formula & symmetry & system & method & remark & result & experiment \\
\hline
Cu$_3$F$_8$ & P2$_1$/c & - & r2SCAN meta-GGA & - & band gap pressure coefficient -77.0 meV/GPa; calculated slope of E$_g$ versus the natural logarithm of volume 2.32 eV; calculated change in the smallest direct energy gap per unit volumetric strain 0.84 eV; slope of ln(magnetic moment) vs. ln(volume) 0.09; bulk modulus B 30.2 GPa & - \\
CCl$_3$F$_3$Si & C2/m & at 3 GPa & BEEF-vdW & - & average volume per atom 18.6 Å^3/atom & CCl3F3Si (C2/m) at ambient pressure: volume 21.24 Å³/atom (diffraction) \\
AlTaO4 & I41md & Ta on Al's site & r2SCAN with HSE06 band edges & - & ZPL (h⁺ capture at q = +1) 3.35 eV; relaxation energy for hole capture in charge state +1 1.12 eV; mean phonon energy of the q → q + 1 hole-capture transition with q = +1 72 meV; HR factor S, lower limit (h⁺ capture, charge state +1) 15.6; emission maximum assuming radiative hole capture by a center of charge +1 2.23 eV & - \\
SrCaAg & Pnma & - & r2SCAN meta-GGA & - & Sr 4d PDOS at E$_F$ (states/eV/Sr atom) 0.69; Ca 3d PDOS at E$_F$ (states/eV/Ca atom) 0.64; Ag 4d PDOS at E$_F$ (states/eV/Ag atom) 0.027 & - \\
BaAg$_2$TiS$_4$ & I222 & - & r2SCAN meta-GGA & - & elastic constant C$_{11}$ 79.3 GPa; elastic constant C$_{12}$ 37.2 GPa; elastic constant C$_{13}$ 31.2 GPa; elastic constant C$_{22}$ 51.4 GPa; elastic constant C$_{23}$ 25.3 GPa; elastic constant C$_{33}$ 60.6 GPa & - \\
AgNO$_3$ & Pbca & holes & HSE06 + SOC & - & largest ratio of power factor to scattering time at 300 K 5.3 ×10¹⁰ W/(m K² s); largest ratio of power factor to scattering time at 600 K 7.7 ×10¹⁰ W/(m K² s) & - \\
Mn2Au3Zn & Cmmm & - & r2SCAN meta-GGA & - & μ_0M_s 0.54 T; spin polarisation at the Fermi level -12 % & - \\
Bi$_2$AsS$_2$ & C2/m & $\mathrm{V_{As}}$ defect & r2SCAN+rVV10 with HSE06 band edges & - & charge-state transition level (+1/0) referenced to the VBM 0.40 eV; charge-state transition level (+1/0) under the CBM 0.27 eV; charge-state transition level (0/−1) referenced to the VBM 0.47 eV; charge-state transition level (0/−1) under the CBM 0.21 eV & - \\
TaWIr$_2$ & P4/mmm & - & r2SCAN meta-GGA & - & average volume per atom 15.3 Å^3/atom & - \\
I-42d CuAlSe2(101) on I-42d AgGaS2(101), fit 3 & - & - & r2SCAN+rVV10 with dielectric-dependent hybrid r2SCAN band edges & this method missed its lab check & barrier height for holes going from CuAlSe$_2$ to AgGaS$_2$ 0.52 eV; barrier height for electrons going from AgGaS$_2$ to CuAlSe$_2$ 0.43 eV & - \\
Hf3Pd4P3 & Pnma & - & r2SCAN meta-GGA & - & optical absorption per unit volume of a small spherical particle in water between 400 and 700 nm 11 μm²/μm³; optical absorption per unit volume of a small spherical particle in water between 700 and 1350 nm 4.1 μm²/μm³ & - \\
In$_3$AlN$_2$As$_2$ & Pm & on the lattice of Ga3AlN2As2 & HSE06 hybrid DFT & - & electronic DOS in a window of about ±0.2 eV centered on the Fermi energy 0.085 states/eV per atom & - \\
Au$_3$Zn$_2$ & I4/mmm & - & DFT (PBEsol) & - & frequency of the lowest Γ-point optical mode (negative values denote imaginary frequencies) 53.89 cm^-1 & - \\
RhGeF$_6$ & P$\bar{1}$ & - & r2SCAN meta-GGA & - & elastic constant C$_{11}$ 83.0 GPa; elastic constant C$_{12}$ 5.0 GPa; elastic constant C$_{13}$ 35.9 GPa; elastic constant C$_{22}$ 59.8 GPa; elastic constant C$_{23}$ 30.1 GPa; elastic constant C$_{33}$ 88.4 GPa & - \\
HgCd2 & I4/mmm & - & r2SCAN meta-GGA & - & G-modulus 12 GPa; tensile modulus 33 GPa & - \\
BaB$_6$ & Pm$\bar{3}$m & - & revPBE & - & second-order elastic constant C$_{33}$ 371 GPa; second-order elastic constant C$_{44}$ 101 GPa; second-order elastic constant C$_{66}$ 101 GPa & - \\
thortveitite-type Ca$_2$As$_2$O$_7$ & - & holes & HSE06 + SOC & - & largest ratio of power factor to scattering time at 300 K 17 ×10¹⁰ W/(m K² s); largest ratio of power factor to scattering time at 600 K 25 ×10¹⁰ W/(m K² s); largest ratio of power factor to scattering time at 900 K 25 ×10¹⁰ W/(m K² s) & - \\
Fe$_{17}$O$_{18}$ & P$\bar{1}$ & - & HSE06 hybrid DFT & - & magnitude of the largest Fe magnetic moment within atomic spheres 3.96 Bohr magnetons; magnitude of the largest O magnetic moment within atomic spheres 0.14 Bohr magnetons & - \\
In(101) coating on InTaO$_4$(010) & - & - & r2SCAN+rVV10 & this method failed a lab check: a work of adhesion's change between two substrates & W$_{sep}$ 0.80 J m-2; adhesion work (no more than twice the surface energy of the metal) 0.80 J m-2; contact angle θ 57 degrees & - \\
Y$_5$Ni$_2$Se$_2$ & Cmce & - & r2SCAN meta-GGA & - & interband part of Im ε(ω) at a photon energy of 0.5 eV 33; interband part of Im ε(ω) at a photon energy of 0.75 eV 30; interband part of Im ε(ω) at a photon energy of 1 eV 30; interband part of Im ε(ω) at a photon energy of 1.25 eV 22; interband part of Im ε(ω) at a photon energy of 1.5 eV 15; interband part of Im ε(ω) at a photon energy of 2 eV 13 & - \\
HfPtZn$_2$ & Cmcm & - & r2SCAN meta-GGA & - & G-modulus 53.8 GPa; tensile modulus 143 GPa; Poisson's ratio 0.33; theoretical density 12.9 g/cm3; bulk modulus B 140 GPa; universal anisotropy index A^U 1.5 & - \\
HfZr$_3$C$_2$Se$_2$ & P3m1 & - & r2SCAN meta-GGA & - & R at λ = 450 nm 35 %; R at λ = 550 nm 42 %; R at λ = 633 nm 50 %; R at λ = 650 nm 52 % & - \\
Ca$_3$Si$_3$O$_8$(OH)$_2$ & P$\bar{1}$ & - & r2SCAN meta-GGA & - & NN H–O separation 0.98 Å; NN Si–O separation 1.59 Å; NN Ca–O separation 2.28 Å & - \\
n = 2 Ruddlesden–Popper Sr$_3$Ti$_2$O$_7$ & - & +1.5% shear strain between [100] and [001] & GW (G0W0@r2SCAN) & - & calculated energy gap 3.73 eV & unstrained Sr3Ti2O7 (layered perovskite, I4/mmm): band gap 3.2 eV \\